Simulation summary

| formula | space group | case | functional | remark | result | measured |
|---|---|---|---|---|---|---|
| PtLiRbCl6 | P312, trigonal | - | r2SCAN+rVV10 | - | energy above hull (E_hull) 74 meV atom⁻¹; cohesive energy E_c 3.22 eV/atom; ρ 3.34 g/cm3; formation energy per atom including spin-orbit coupling -1.394 eV/atom | - |
| TlBi2 | P6/mmm | (20-21) surface | r2SCAN+rVV10 | - | surface energy 0.45 J/m² | - |
| P63/mmc BN(0001) on Pnma SrCO3(100) | - | - | r2SCAN+rVV10 with HSE06 band edges | - | hole barrier from the film into the substrate 0.640 eV; electron barrier from the substrate into the film -0.245 eV | - |
| C32H16F12N6O4S8Zn | P-1 | - | r2SCAN+rVV10 | - | electric field gradient V_zz at Zn 2.79 ×10²¹ V/m²; zinc electric field gradient (EFG) asymmetry parameter 0.34; magnitude of the Zn quadrupole coupling constant 8.22 MHz; max. NQR freq. (Zn) 2.41 MHz | - |
| C34H22S4 | C2/m | at 1 GPa | SCC-DFTB+LJ (tight binding) | doubtful | electron effective mass 5.32 mₑ | - |
| UY2O6 | Immm, orthorhombic | - | r2SCAN | - | conduction-band effective mass along a 1.3 mₑ; electron effective mass along b 26 mₑ | - |
| AuNa2P | Cmcm, orthorhombic | - | r2SCAN + SOC | - | spin-splitting energy ΔE (VB) 0.00 meV; k-linear spin-splitting coefficient of the valence band 0.00 eV Å; energy separation of the spin-split conduction bands 0.00 meV; conduction-band spin-splitting coefficient α 0.00 eV Å | - |
| MoCoBa2O6 | Fm-3m, cubic | - | r2SCAN+U and HSE06 | - | largest ω_LO among the polar modes 708 1/cm | - |
| SrNb8O14 | Pbam | - | r2SCAN + SOC | The undoped crystal's own electrons and holes change the coefficient by 10 μV/K or more up to 10¹⁸ per cm³ at 300 K, up to 10²⁰ at 600 K and up to 10²¹ at 900 K, and the second set's often at heavier doping and lower temperature too. Those values, of which some even have their sign reversed, hang on the gap, and on giving electrons and holes the same relaxation time. r2SCAN usually makes a gap too narrow. HSE06 gives these bands a gap of 0.92 eV | Seebeck coefficient S_a of the undoped material at room temperature -274 μV K⁻¹; Seebeck coefficient S_a of the undoped material at 600 K -228 μV K⁻¹; Seebeck coefficient S_a of the undoped material at 900 K -176 μV K⁻¹; S_b (undoped, 300 K) 166 μV K⁻¹; S_b (undoped, 600 K) 30 μV K⁻¹; S_b (undoped, 900 K) -6 μV K⁻¹ | - |
| MoHf2O6 | P-1, triclinic | - | r2SCAN+U | - | average volume per atom 11.2 Å^3/atom | - |
| ScCuS2 | P3m1, trigonal | - | HSE06 | - | calculated electronic band gap 1.86 eV | band gap 2.05 eV (powder, diffuse reflection spectroscopy) |
| CoMnNb | Imma, orthorhombic | - | r2SCAN | - | elastic stiffness C44 134 GPa; elastic stiffness C55 118 GPa; elastic stiffness C66 74.2 GPa | - |
| NpAcLaN4 | I4mm, tetragonal | - | r2SCAN | - | ΔH_f -1.51 eV/atom | - |
| V4CaNa2O12 | P4/nbm, tetragonal | - | r2SCAN | - | elastic stiffness C11 93.2 GPa; elastic stiffness C12 33.4 GPa; elastic stiffness C13 30.4 GPa; elastic stiffness C33 73.2 GPa; elastic stiffness C44 32.7 GPa; elastic stiffness C66 30.5 GPa | - |
| Li6UO6 | R-3m | +3% uniaxial strain along [1-100], other dimensions held | HSE06 | - | calculated minimum direct band gap 4.010 eV | - |
| Mn5Fe5Si6 | Amm2 | - | r2SCAN + SOC | - | spin-only magnetisation 1.44 T | - |
| La2Se3 | R-3c, rhombohedral | - | SOGGA | - | softest optical mode frequency at q = 0 (negative if unstable) 41.57 1/cm; average electronic part of the relative permittivity 7.041; mean long-wavelength refractive index 2.654; extraordinary minus ordinary refractive index -0.039 | - |
| stannite ZnCu2GeSe4 | - | Ge on the Zn site | r2SCAN with HSE06 band edges | further charges may be stable | (2+/1+) double donor level above the valence band 0.20 eV; (2+/1+) double donor level below the conduction band 0.60 eV; (1+/0) donor level above the valence band 0.43 eV; (1+/0) donor level below the conduction band 0.37 eV | - |
| PbMoO6Se | P-1, triclinic | - | r2SCAN | - | elastic stiffness C45 1.7 GPa; elastic stiffness C46 -4.7 GPa; elastic stiffness C56 -1.7 GPa | - |
| Sc2Se3 | C2/m, monoclinic | Co substitutional on Sc, at (x, y, z) = (0, 0.33, 0), Wyckoff 4g | HSE06 | - | (0/1−) acceptor level above the valence band 0.05 eV; (0/1−) acceptor level below the conduction band 1.35 eV | - |
| AgPd3Ca2 | P6_3/mmc, hexagonal | - | r2SCAN | - | N(E_F) 0.39 per eV per atom | - |
| Na6ZnBr8 | Fm-3m | - | r2SCAN+rVV10 | - | magnetic moment per atom 0.00 μB/atom | - |
| TiHf4SSe9 | Cm, monoclinic | - | HSE06+D3 | - | average volume per atom 24.6 Å^3/atom | - |
| Sc2TeS2 | Immm, orthorhombic | - | r2SCAN+rVV10 | - | root-mean-square displacement of scandium atoms along a at 298 K 0.088 Å; r.m.s. amplitude of vibration of scandium parallel to the b axis at 298 K 0.083 Å; rms vibrational amplitude of scandium in the c direction at 298 K 0.101 Å; root-mean-square displacement of tellurium atoms along a at 298 K 0.082 Å; r.m.s. amplitude of vibration of tellurium parallel to the b axis at 298 K 0.247 Å; rms vibrational amplitude of tellurium in the c direction at 298 K 0.084 Å | - |